DFT results

With DFT (r2SCAN), we obtain for Pb3Ga3SbSi2O14 (space group P321) a 3p orbital population per Si atom (occupied states) of 0.9, a barycentre of the filled part of the Si 3p band referenced to the valence band edge E_v of -4.34 eV, a 2p orbital population per O atom (occupied states) of 5.0 and a barycentre of the filled part of the O 2p band referenced to the valence band edge E_v of -2.77 eV.

Calculations on Cs2PuO4 (space group I4/mmm) with hybrid DFT (HSE06) yield a calculated direct band gap of 2.71 eV.

Calculations on K2VTe3O12 (space group R-3m) with DFT (r2SCAN) yield a potassium electric field gradient (V_zz) of 0.15 ×10²¹ V/m², a η of the EFG at K of 0.00, a K NQCC (absolute value) of 0.219 MHz, a highest NQR transition frequency for K of 0.110 MHz, a vanadium electric field gradient (V_zz) of -9.84 ×10²¹ V/m² and a η of the EFG at V of 0.00.

With DFT (r2SCAN), we obtain for CsTaTeO6 (space group #149) an average Cs Bader charge of 0.93 e, an average Ta Bader charge of 3.01 e, an average Te Bader charge of 3.42 e and an average O Bader charge of -1.23 e.

Calculations on free carriers (electrons) in KCu2NbS4 (space group #40) with r2SCAN + spin-orbit coupling yield a 600 K Seebeck coefficient when doped to 1e+18 carriers per cubic centimeter of -756 uV/K, a 600 K Seebeck coefficient when doped to 1e+19 carriers per cubic centimeter of -558 uV/K, a 600 K Seebeck coefficient when doped to 1e+20 carriers per cubic centimeter of -360 uV/K and a 600 K Seebeck coefficient when doped to 1e+21 carriers per cubic centimeter of -159 uV/K.

Calculations on free carriers (electrons) in RbPt2S3 (space group #166) with HSE06 + spin-orbit coupling yield a (PF/τ)_max (300 K) of 12 ×10¹⁰ W/(m K² s), a (PF/τ)_max (600 K) of 29 ×10¹⁰ W/(m K² s) and a (PF/τ)_max (900 K) of 42 ×10¹⁰ W/(m K² s).

In the lab, NbO2 (distorted rutile, body-centred tetragonal, I41/a) shows a band gap of 0.88 eV (film, resistance versus temperature). Calculations on NbO2 (space group #88) with hybrid DFT (HSE06) yield a calculated energy gap of 1.28 eV.

Calculations on MgHg4STe4 (space group #44) with PBEsol+D3 yield a heat of formation of -0.29 eV atom⁻¹.

With DFT (PBEsol), we obtain for BaB2SiS6 (space group #1) (remark: without LO-TO splitting) an ω_max(Γ) of 704 1/cm.

Calculations on Fr2USe3 (space group #63) with r2SCAN+rVV10 yield a ΔE_hull of 0.0 meV atom⁻¹, a density of 6.11 g/cm³ and a heat of formation with spin-orbit effects included of -1.484 eV atom⁻¹.

Calculations on NaPuO3 (space group #62) with r2SCAN+U yield an average Na Bader charge of 0.89 e, an average Pu Bader charge of 2.62 e and an average O Bader charge of -1.17 e.

Calculations on RbBC4N4 (space group #88) with hybrid DFT (HSE06) yield a calculated direct band gap of 7.91 eV and a calculated energy gap including spin-orbit interaction of 7.87 eV.

With hybrid DFT (HSE06), we obtain for Ti2MoB2 (space group P4/mbm) a calculated energy gap of 0.00 eV.

With DFT (r2SCAN), we obtain for Cu3PtO6 (space group R3) a Cu-projected ⟨ω_ph⟩ of 227 1/cm, a Pt-projected ⟨ω_ph⟩ of 194 1/cm and an O-projected ⟨ω_ph⟩ of 444 1/cm.

With DFT (r2SCAN), we obtain for amorphous Co73B22P5 (remark: a learned potential made the glass) a density of 8.120 g/cm³, a mean number of nearest neighbours of 12.035, an average bond length of 2.377 Å and an energy of formation ΔE_f of -0.023 eV atom⁻¹.

With r2SCAN+rVV10, we obtain for Li2PbThBr8 (space group #2) an effective electron mass in the c direction of 0.86 m0 and an electron effective mass m* along a direction tilted 14° from the reciprocal axis b* of 13 m0.

With DFT (PBEsol), we obtain for Hg3ZnSe3Te (space group #6) (remark: without LO-TO splitting) an ω_max(Γ) of 211 1/cm.

With DFT (r2SCAN), we obtain for Ca4RuO6 (space group #167) a ΔE_hull of 15 meV atom⁻¹, an atomization energy per atom of 5.56 eV atom⁻¹ and a density of 4.25 g/cm³.

With optPBE-vdW, we obtain for a (100) surface slab of MgLa2P2 (film thickness ~12 Å, plane indexed on the ordered lattice, Y replacing the outermost La atoms) a calculated energy gap of 0.00 eV.

With DFT (r2SCAN), we obtain for the inner-shell 1s electrons of B atoms in Mo3B2 (space group #127) (reference: ZrB2, in space group 191) a core-electron binding energy (CEBE) measured from the Fermi level of 188.09 eV, a binding energy shift ΔE_B of 0.19 eV, an initial-state contribution to the core-level shift of 0.50 eV and a screening contribution to the core-level shift of -0.31 eV.

With hybrid DFT (HSE06), we obtain for a N_i center in amorphous titanium-oxygen (33.3 at.% Ti and 66.7 at.% O) (remark: this method failed its lab check; a learned potential made the glass) a σ[ε(+1/0)] over sites, level referenced to the VBM of 0.16 eV, a σ[ε(0/-1)] over sites, level referenced to the VBM of 0.27 eV, a σ[ε(-1/-2)] over sites, level referenced to the VBM of 0.29 eV, a σ[ε(-2/-3)] over sites, level referenced to the VBM of 0.62 eV, a σ[ε(0/-2)] over sites, level referenced to the VBM of 0.16 eV and a σ[ε(-1/-3)] over sites, level referenced to the VBM of 0.38 eV.

With HISS, we obtain for WMoIrCo (space group #47) (biaxially strained by +2.4% in the (001) plane) a wavenumber of the lowest-lying optical phonon at the Brillouin zone centre (negative if imaginary) of 114.4 1/cm.

With r2SCAN+rVV10, we obtain for Sr2ScSbO6 (space group #87) (biaxially strained by +0.8% in the (110) plane) a total energy per atom referenced to zero strain of 1.805 meV atom⁻¹ and a direction-averaged in-plane stress σ_ip (positive for tension) of 2.759 GPa.

Calculations on CeScCdH7 (space group #71) with r2SCAN+rVV10 yield a magnetic moment of 0.00 μ_B/atom.

Calculations on the hexagonal Ti2AlC(0001)/orthorhombic LiC(112) interface with r2SCAN+rVV10 yield a shortest interfacial contact distance of 2.13 Å and an interface dipole potential step ΔV of 1.89 eV.

With DFT (r2SCAN), we obtain for Pd6PtAg (space group #123) a Pt atomic magnetic moment μ(Pt) of 0.48 μ_B.

Calculations on Co(AsF3)2(AsF6)2 (space group #14) with r2SCAN+U+rVV10 shifted to the HSE06 gap yield a photon energy at which the direct absorption coefficient reaches 1 μm⁻¹ of 6.59 eV, a calculated absorption onset relative to the band gap of 1.29 eV, a photon energy at which the direct absorption coefficient reaches 10 μm⁻¹ of 6.88 eV, a 589 nm absorption coefficient due to k-conserving transitions of 0.00 per μm and an ideal solar cell efficiency for a 0.5 μm thick absorber with direct absorption only of 0.0 %.

Calculations on a Sr_Ag center in Ag2ZnSiS4 (space group #7) (2a site at x = 0, y = 0.15, z = 0, growth conditions giving the lowest defect formation energy) with r2SCAN with HSE06 band edges (remark: further charges may be stable) yield a formation energy at the VBM for charge state +1 of -0.25 eV and a formation energy at the VBM for charge state 0 of 2.66 eV.

Calculations on the monoclinic MoTe2(001)/tetragonal AuI(001) interface with r2SCAN+rVV10 yield a shortest interfacial contact distance of 3.75 Å and an interface dipole potential step ΔV of 0.07 eV.

Calculations on RuS3O9 (space group #9) with DFT (r2SCAN) yield an elastic tensor component C11 of 63.3 GPa, an elastic tensor component C12 of 21.7 GPa, an elastic tensor component C13 of 8.4 GPa, an elastic tensor component C22 of 50.3 GPa, an elastic tensor component C23 of 16.2 GPa and an elastic tensor component C33 of 65.9 GPa.

With DFT (r2SCAN), we obtain for Y2Ni2Ag (space group #65) an unscreened Drude plasma energy of 4.29 eV, a smallest principal Drude plasma energy ħω_p of 3.93 eV, a lowest plasmon excitation energy of 11.94 eV, a −ε_1/ε_2 at 633 nm of 0.25, a total solar absorptance of an opaque surface of 39 % and a visible light transmission (VLT) through a 10 nm film of 28 %.

With DFT (PBEsol), we obtain for Cs2KRbCa4Sb4 (space group #107) (uniaxial strain ε = -1.5% along [100]) a low-frequency dielectric constant of 12.1.